Computed values

Calculations on Zn3Ti2O7 in Cmc21 with GW (G0W0 from r2SCAN) yield a theoretical band gap of 4.51 eV. With DD-r2SCANH with spin-orbit coupling, we obtain for ilmenite-type MgSnO3 in R-3 a theoretical band gap of 5.94 eV. In experiments on MgSnO3 (phase not stated), the optical gap is 3.38 eV (film, direct allowed, spray-deposited from 1:1 Mg:Sn solution, annealed at 500 C, Tauc plot). Calculations on Ir5Ni in P4/mmm ((110) in-plane biaxial strain of -2%) with vdW-DF yield a theoretical band gap of 0.00 eV. With HSE, we obtain for TaMoO4 in I41md a theoretical band gap of 1.76 eV. With GGA-PBEsol, we obtain for FrCs3I4 in Cmmm a theoretical band gap of 3.80 eV. Calculations on ReSnS2Se2 in P-3m1 with optB86b-vdW yield a theoretical band gap of 0.00 eV. With HISS, we obtain for RbBr in R3m a theoretical band gap of 5.75 eV. When RbBr (Fm-3m) is measured, the band gap is 7.5 eV (at an uncertain temperature). With HSE, we obtain for C2H6ClCuN7 in P21/c a theoretical band gap of 2.74 eV. With r2SCAN+rVV10, we obtain for RbNaTe in P4/nmm a theoretical band gap of 2.53 eV. With HSE, we obtain for Mg2ZnS3 in Cc a theoretical band gap of 4.10 eV. With GW (G0W0 from r2SCAN), we obtain for TbPtSb in F-43m (remark: 4f levels left out) a theoretical band gap of 0.62 eV. With r2SCAN+rVV10, we obtain for Ti3In in Pmmn a theoretical band gap of 0.00 eV.